When Zr2MoB6 in P6/mmm is calculated with r2SCAN, the intensity reflection coefficient at 450 nm is 44 %, the intensity reflection coefficient at 550 nm is 48 %, the intensity reflection coefficient at 633 nm is 50 % and the intensity reflection coefficient at 650 nm is 52 %.
When lithium titanosilicate in P4/nmm is calculated with HSE06, the calculated minimum direct energy gap is 5.59 eV and the calculated band gap in the presence of spin-orbit coupling is 5.25 eV.
When MgGe2Te3 in Immm is calculated with r2SCAN+rVV10, the mean Mg Bader volume is 7.0 Å3, the mean Ge Bader volume is 19.8 Å3 and the mean Te Bader volume is 37.0 Å3.
We ran r2SCAN+U on the (001) surface of NiAu2F8 in P21/c (ending in F over F and Au) and found that its m_loc of the uppermost Ni sites is 1.72 μB.
We ran r2SCAN on V2MnFe in Fm-3m and found that its plasma energy ħω_p is 4.56 eV, its r.m.s. Fermi speed is 5.19 ×10⁵ m/s, its product of electrical resistivity ρ and carrier mean free path λ is 12.9 ×10⁻¹⁶ Ω m² and its spin polarization of the current is 86 %.
When MgHgZn2S4 in P-4m2 is calculated with HSE06, the softest optical mode frequency at q = 0 (negative if unstable) is 38.45 cm^-1.
We ran r2SCAN on Li2HfAl9 in P4/mmm and found that its calculated band gap in the presence of spin-orbit coupling is 0.00 eV.
We ran r2SCAN+rVV10 on Cs2ZnGeTe4 in I-42m and found that its energy offset between the first and second valence bands is 0.00 eV.
We ran r2SCAN+rVV10 on CsAmCdPo3 in Cmcm and found that its absolute value of the spin moment μS at the Am site (SOC included) is 6.20 μB.
We ran r2SCAN on BaY2Mg3 in P4/mmm and found that its principal EFG component Vzz at the Ba site is -12.4 ×10²¹ V/m², its barium electric field gradient (EFG) asymmetry parameter is 0.00, its absolute value of the nuclear quadrupole coupling constant of barium is 70.8 MHz, its frequency of the uppermost Ba NQR line is 35.4 MHz, its principal EFG component Vzz at the Y site is 3.13 ×10²¹ V/m² and its yttrium electric field gradient (EFG) asymmetry parameter is 0.00.
We ran HSE06 on CaV4O6 in P21/m and found that its highest V on-site moment magnitude within atom-centered spheres is 1.77 μB.
When RbHgBiF6 in P312 is calculated with HSE06+BSE, the binding energy E_bind of the lowest momentum-direct exciton is 1.994 eV, the first bright exciton energy EX is 2.972 eV and the n at 589 nm including e–h interaction is 1.793.
When I-42d SiO2(100) on C2/c LiTa3O8(110) is calculated with r2SCAN+rVV10 with HSE06 band edges, the VBO (film relative to the substrate) is -0.34 eV and the CBO (film relative to the substrate) is 2.58 eV.
We ran r2SCAN on La2IrGa10 in I4/mmm and found that its principal EFG component Vzz at the La site is 4.48 ×10²¹ V/m², its lanthanum electric field gradient (EFG) asymmetry parameter is 0.00, its absolute value of the nuclear quadrupole coupling constant of lanthanum is 22.3 MHz and its frequency of the uppermost La NQR line is 4.78 MHz.
When Ca2Ga2Al in C2/m is calculated with r2SCAN (remark: metallic, and in good metals electrons carry most of the heat), the B/G is 1.47, the vl is 5.23 km/s, the transverse sound velocity is 3.12 km/s, the average sound velocity is 3.46 km/s, the Debye characteristic temperature is 360 K and the minimum lattice thermal conductivity κ_min is 0.78 W m-1 K-1.
We ran r2SCAN on fergusonite gadolinium orthoniobate and found that its dω/dP of the highest-frequency phonon is 2.6 cm-1/GPa, its Gruneisen parameter of the highest phonon mode is 0.45, its minimum mode Grüneisen parameter γ_min (ω ≥ 50 cm-1) is 0.06 and its bulk modulus is 140 GPa. In experiments on GdNbO4 (C2/c), the bulk modulus is 164 GPa (powder, high-pressure X-ray diffraction).
We ran r2SCAN on Sc5Pt6Al in Immm and found that its interband imaginary permittivity ε″ at 0.5 eV is 114, its interband imaginary permittivity ε″ at 0.75 eV is 35, its interband imaginary permittivity ε″ at 1 eV is 16, its interband imaginary permittivity ε″ at 1.25 eV is 9.3, its interband imaginary permittivity ε″ at 1.5 eV is 7.0 and its interband imaginary permittivity ε″ at 2 eV is 5.6.
When InGa2BSb3P in Cm is calculated with PBEsol (remark: without LO-TO splitting), the maximum zone-center phonon frequency (no LO-TO splitting) is 583 cm^-1.
When Sc2Ag4In3 in P-3m1 is calculated with r2SCAN, the plasma energy ħω_p is 3.72 eV, the r.m.s. Fermi speed is 5.22 ×10⁵ m/s, the product of electrical resistivity ρ and carrier mean free path λ is 19.8 ×10⁻¹⁶ Ω m², the plasma frequency along the direction where it is lowest is 3.56 eV, the maximum plasma frequency is 3.80 eV and the ρ × λ (best axis) is 19.2 ×10⁻¹⁶ Ω m².
We ran r2SCAN+rVV10 with HSE06 band edges on Te vacancy in Cd4TeSe3 in Pmm2 (in the growth that favours it most) (remark: further charges may be stable) and found that its formation energy with the Fermi level at midgap is 1.41 eV.
When Al5Sb3Se3 in Pmm2 is calculated with PBEsol (remark: doubtful), the direction-averaged optical dielectric constant is 8.561, the isotropic average of the lattice thermal conductivity tensor at 300 K is 6.693 W m-1 K-1, the lattice thermal conductivity (κxx + κyy + κzz)/3 at 300 K with one isotope per element is 6.847 W m-1 K-1 and the zero-frequency electronic refractive index (directional average) is 2.926.
We ran HSE06 on HgF2 in Pnma and found that its softest optical mode frequency at q = 0 (negative if unstable) is 32.70 cm^-1.
We ran PBEsol on silicon ditelluride in I-42d ([001] axis strained uniaxially by -1.6%) and found that its softest optical mode frequency at q = 0 (negative if unstable) is 41.30 cm^-1, its isotropic average of the lattice thermal conductivity tensor at 300 K is 1.577 W m-1 K-1, its lattice contribution to the thermal conductivity normal to the c axis at 300 K is 1.428 W m-1 K-1, its lattice thermal conductivity parallel to c (300 K) is 1.874 W m-1 K-1 and its lattice thermal conductivity (κxx + κyy + κzz)/3 at 300 K with one isotope per element is 1.613 W m-1 K-1.
We ran r2SCAN on Ba2Au3In4Bi in P-4m2 and found that its ρλ product along the least favorable axis is 71.6 ×10⁻¹⁶ Ω m².
We ran r2SCAN on NaCaAsO4 in Cmcm and found that its ρ_calc is 3.51 g/cm³, its formation energy with respect to competing phases is 23 meV/atom and its atomization energy per atom is 4.76 eV atom⁻¹.
When La2FeIr4Ge3 in P-4m2 is calculated with r2SCAN, the absolute value of the spin moment μS at the Fe site (SOC included) is 3.04 μB.
When Hf3TiRh4Si4 in Cm is calculated with HSE12, the calculated Eg is 0.00 eV.
We ran r2SCAN on the (011) surface of Mn2CoGe in Imm2 (ending in Mn over Co) and found that its work function φ is 3.77 eV.
When C34H42N6NiS4 in P-1 (at 1.5 GPa) is calculated with rev-vdW-DF2 (remark: doubtful: the cell isn't fully relaxed), the V/N is 8.9 A^3/atom. Experimentally, C34H42N6NiS4 (P-1) at ambient pressure has a volume of 10.96 Å³/atom (296 K, diffraction).
When C16H11NO3 in P-1 is calculated with r2SCAN+rVV10, the E_hull is 256 meV/atom, the atomization energy per atom is 5.36 eV atom⁻¹ and the ρ_calc is 1.48 g/cm³.
When Ba4Mn2As2Te3 in I4/mmm is calculated with r2SCAN+rVV10, the bulk modulus K is 42 GPa.
We ran r2SCAN on La2Pd3CuAl4 in P-4m2 and found that its E_form is -0.78 eV atom⁻¹.